First-principles data

DFT (r2SCAN) predicts that Ir at the Co position (IrCo) (site 4 of 5) in trigonal RuCo<sub>5</sub> in P-3m1, #164 (3.33% Ir) has a lattice constant a of 2.555 Å, a lattice constant c of 24.28 Å, a mean distance from the doped site to its 12 nearest neighbours of 2.545 Å and a change in volume per atom of 0.864 %. DFT (r2SCAN) predicts that S at the O position (SO) (site 3 of 4) in monoclinic Sr<sub>2</sub>SiO<sub>4</sub> (1 in 16) has a lattice constant a of 5.651 Å, a lattice constant b of 7.383 Å, a lattice constant c of 11.29 Å, a mean distance from the doped site to its nearest neighbour of 2.056 Å and a change in volume per atom of 5.293 %. When TiPtSn (F-43m) is measured, a = 6.16 Å (diffraction). revPBE gives half-Heusler TiPtSn in F-43m, #216 a lattice constant a of 6.261 Å. DFT (r2SCAN) gives hexagonal Ni<sub>3</sub>In<sub>2</sub>Bi in P-6m2, #187 a lattice constant a of 5.320 Å, a lattice constant c of 4.366 Å, a density of 9.540 g/cm³ and a mean distance to the nearest neighbour of 2.642 Å. Measurements on LaAuSb2 (P4/nmm) find a = 4.434, c = 10.472 Å (tetragonal ZrCuSi2 type, powder XRD). r2SCAN+rVV10 gives tetragonal LaAuSb<sub>2</sub> in P4/nmm, #129 a lattice constant a of 4.436 Å and a lattice constant c of 10.594 Å. hybrid DFT (HSE06) predicts that trigonal ordered Sr<sub>0.5</sub>Ca<sub>0.5</sub>AgAs<sub>0.5</sub>P<sub>0.5</sub> in P-3m1, #164 (-1.5% biaxial strain in the (0001) plane) has a lattice constant a of 4.380 Å, a lattice constant c of 16.28 Å, a density of 5.517 g/cm³, a mean distance to the nearest neighbour of 2.759 Å, a shortest distance from Sr to its first shell of neighbours of 3.275 Å and a longest distance from Sr to its first shell of neighbours of 3.360 Å. DFT (r2SCAN) gives Al2BP3 in I-4m2 a lattice constant a of 3.609 Å, a lattice constant c of 16.01 Å, a density of 2.512 g/cm³, a mean distance to the nearest neighbour of 2.208 Å, a shortest distance from Al to its first shell of neighbours of 2.314 Å and a longest distance from Al to its first shell of neighbours of 2.330 Å. DFT (r2SCAN) gives La3Al3Si in Imm2 a lattice constant a of 4.283 Å, a lattice constant b of 4.552 Å, a lattice constant c of 19.41 Å, a density of 4.613 g/cm³, a mean distance to the nearest neighbour of 2.844 Å and a shortest distance between two atoms of 2.482 Å. hybrid DFT (HSE06) gives tetragonal BeZn<sub>3</sub>Se<sub>4</sub> in I-42m, #121 a lattice constant a of 5.558 Å, a lattice constant c of 11.09 Å, a density of 5.051 g/cm³, a mean distance to the nearest neighbour of 2.328 Å and a shortest distance between two atoms of 2.248 Å. DFT (PBEsol) predicts that monoclinic CaTl<sub>2</sub>I<sub>4</sub> in C2/m, #12 has a lattice constant a of 14.96 Å, a lattice constant b of 4.585 Å, a lattice constant c of 9.361 Å, a density of 5.617 g/cm³, a mean distance to the nearest neighbour of 3.170 Å and a β of the conventional cell of 118.3 °. hybrid DFT (HSE06) gives tetragonal Al<sub>4</sub>NP<sub>2</sub>Sb in P-4m2, #115 (-0.8% biaxial strain in the (110) plane) a lattice constant a of 3.819 Å, a lattice constant c of 10.32 Å, a density of 3.371 g/cm³, a mean distance to the nearest neighbour of 2.258 Å, a shortest distance from P to its first shell of neighbours of 2.343 Å and a longest distance from P to its first shell of neighbours of 2.349 Å. r2SCAN+D3(BJ) predicts that SbP in P-1 has a lattice constant a of 3.192 Å, a lattice constant b of 5.598 Å, a lattice constant c of 6.108 Å, a density of 4.990 g/cm³, a mean distance to the nearest neighbour of 2.391 Å and a mean spacing of the layers of 5.398 Å. DFT (r2SCAN) predicts that orthorhombic IrPtO<sub>4</sub> in Cmmm, #65 has a lattice constant a of 6.404 Å, a lattice constant b of 6.379 Å, a lattice constant c of 3.164 Å, a density of 11.59 g/cm³, a mean distance to the nearest neighbour of 1.973 Å and a mean distance from Ir to its 6 nearest neighbours of 1.982 Å. As measured, BaPb3 (R-3m) has a = 7.287, c = 25.77 Å (hR9) and a density of 9.62 g/cm³ (Mg3In type, single crystal, X-ray density, single-crystal X-ray diffraction). DFT (r2SCAN) gives BaPb3 in R-3m a lattice constant a of 7.393 Å, a lattice constant c of 26.11 Å, a density of 9.180 g/cm³ and a mean distance to the nearest neighbour of 3.381 Å. DFT (PBEsol) predicts that Ge at the In position (GeIn) in cubic UNi<sub>4</sub>In in F-43m, #216 (1 in 4) has a lattice constant a of 6.897 Å, a mean distance from the doped site to its 16 nearest neighbours of 2.870 Å and a change in volume per atom of -1.071 %. In experiments on PbGe4O9 (C2), a = 7.328, b = 11.447 Å (diffraction structure determination, on the paper's own axes). In experiments on PbGe4O9 (otjisumeite), the density is 5.77 g/cm³ (single crystal, calculated from X-ray cell). DFT (r2SCAN) predicts that monoclinic PbGe<sub>4</sub>O<sub>9</sub> in C2, #5 has a lattice constant a of 7.359 Å, a lattice constant b of 11.50 Å, a lattice constant c of 4.650 Å, a density of 5.971 g/cm³, a mean distance to the nearest neighbour of 1.807 Å and a β of the conventional cell of 114.9 °. Measurements on LuPd (Pm-3m) find a = 3.422 Å (diffraction). vdW-DF2 gives B2 LuPd a lattice constant a of 3.525 Å. DFT (r2SCAN) predicts that monoclinic CaMg<sub>3</sub>Se<sub>4</sub> in Cm, #8 (-1.2% uniaxial strain along [010]) has a lattice constant a of 15.83 Å, a lattice constant b of 4.274 Å, a lattice constant c of 7.601 Å, a density of 3.148 g/cm³, a mean distance to the nearest neighbour of 2.597 Å and a shortest distance from Mg to its first shell of neighbours of 2.540 Å. DFT (r2SCAN) gives orthorhombic SrCdCu<sub>4</sub>O<sub>6</sub> in Pmm2, #25 (+3.6% biaxial strain in the (001) plane) a lattice constant a of 4.106 Å, a lattice constant b of 11.13 Å, a lattice constant c of 3.398 Å, a density of 5.880 g/cm³, a mean distance to the nearest neighbour of 1.988 Å and a shortest distance from Cd to its first shell of neighbours of 2.267 Å. DFT (r2SCAN) gives Ti3WAl2 in P4/mmm a lattice constant a of 3.235 Å and a lattice constant c of 9.226 Å. Measurements on MoAs2 (monoclinic OsGe2-type, C2/m) find a = 9.062, b = 3.296, c = 7.715 Å (C12/m1 setting, powder XRD, on the paper's own axes). DFT (r2SCAN) predicts that monoclinic MoAs<sub>2</sub> in C2/m, #12 (-1.6% biaxial strain in the (001) plane) has a lattice constant a of 8.925 Å, a lattice constant b of 3.273 Å, a lattice constant c of 7.778 Å, a density of 8.204 g/cm³, a mean distance to the nearest neighbour of 2.517 Å and a shortest distance from As to its first shell of neighbours of 2.403 Å. DFT (r2SCAN) predicts that orthorhombic Ta<sub>2</sub>RuPt in Cmmm, #65 (+0.8% uniaxial strain along [001]) has a lattice constant a of 7.552 Å, a lattice constant b of 8.098 Å, a lattice constant c of 4.206 Å, a density of 16.99 g/cm³, a mean distance to the nearest neighbour of 2.731 Å and a shortest distance from Pt to its first shell of neighbours of 2.768 Å. DFT (r2SCAN) gives AlIr2HfSr in #119 a lattice constant a of 4.269 Å and a lattice constant c of 11.39 Å. DFT (r2SCAN) predicts that monoclinic Ag<sub>3</sub>BiSe<sub>4</sub> in Pc, #7 has a lattice constant a of 7.463 Å, a lattice constant b of 8.735 Å, a lattice constant c of 7.381 Å, a density of 6.258 g/cm³, a mean distance to the nearest neighbour of 2.590 Å and a β of the conventional cell of 110.6 °. As measured, MgIr2 (P63/mmc) has a = 5.169, c = 8.385 Å (diffraction). DFT (r2SCAN) gives hexagonal MgIr<sub>2</sub> in P6<sub>3</sub>/mmc, #194 a lattice constant a of 5.164 Å, a lattice constant c of 8.397 Å, a density of 14.00 g/cm³, a mean distance to the nearest neighbour of 2.682 Å and a shortest distance between two atoms of 2.501 Å. DFT (PBEsol) predicts that a film with its surfaces parallel to the (100) planes of SrPtAuSn<sub>2</sub> (about 9 Å thick (on the ordered crystal's own axes)) has a lattice constant a of 4.679 Å, a lattice constant b of 10.74 Å, a mean distance to the nearest neighbour of 2.781 Å and a height between the outermost atoms of 7.971 Å. r2SCAN+rVV10 predicts that rhombohedral NbPtS<sub>2</sub>Se<sub>2</sub> in R3m, #160 (at 3 GPa) has a lattice constant a of 3.432 Å, a lattice constant c of 33.64 Å, a density of 7.407 g/cm³, a mean distance to the nearest neighbour of 2.480 Å and a mean distance from the Pt site to its 6 nearest neighbours of 2.465 Å. DFT (r2SCAN) gives rhombohedral NbAgCo<sub>3</sub>Ni in R3m, #160 a lattice constant a of 4.700 Å, a lattice constant c of 11.99 Å, a density of 9.469 g/cm³, a mean distance to the nearest neighbour of 2.485 Å, a shortest distance from Ni to its first shell of neighbours of 2.408 Å and a longest distance from Ni to its first shell of neighbours of 2.424 Å. As measured, Bi2S3 (Pnma) has a = 11.322 Å (powder X-ray diffraction, on the paper's own axes). optB86b-vdW predicts that bismuthinite (Bi2S3) in Pnma has a lattice constant a of 11.274 Å, a lattice constant b of 3.998 Å and a lattice constant c of 11.052 Å. r2SCAN+D3(BJ) predicts that Fe substituting for Te in Pt3TeSSe4 in P3m1 (1 in 4) has a lattice constant a of 3.745 Å, a lattice constant c of 15.13 Å, a mean distance from the doped site to its 3 nearest neighbours of 2.517 Å and a change in volume per atom of -3.487 %. Experimentally, CuCl2 (C2/m) has a = 6.799, b = 3.294, c = 6.772 Å (monoclinic layered, 2.55 K, neutron powder diffraction, on the paper's own axes). vdW-DF3-opt2 predicts that tolbachite (CuCl<sub>2</sub>) has a lattice constant a of 6.871 Å, a lattice constant b of 3.294 Å, a lattice constant c of 6.592 Å and a cell angle β of 121.05 degrees. DFT (r2SCAN) predicts that Sn at the In position (SnIn) in rhombohedral Zr<sub>2</sub>InC in R-3m, #166 (1 in 7) has a lattice constant a of 3.365 Å, a lattice constant c of 22.43 Å, a mean distance from the doped site to its 12 nearest neighbours of 3.272 Å and a change in volume per atom of -0.234 %.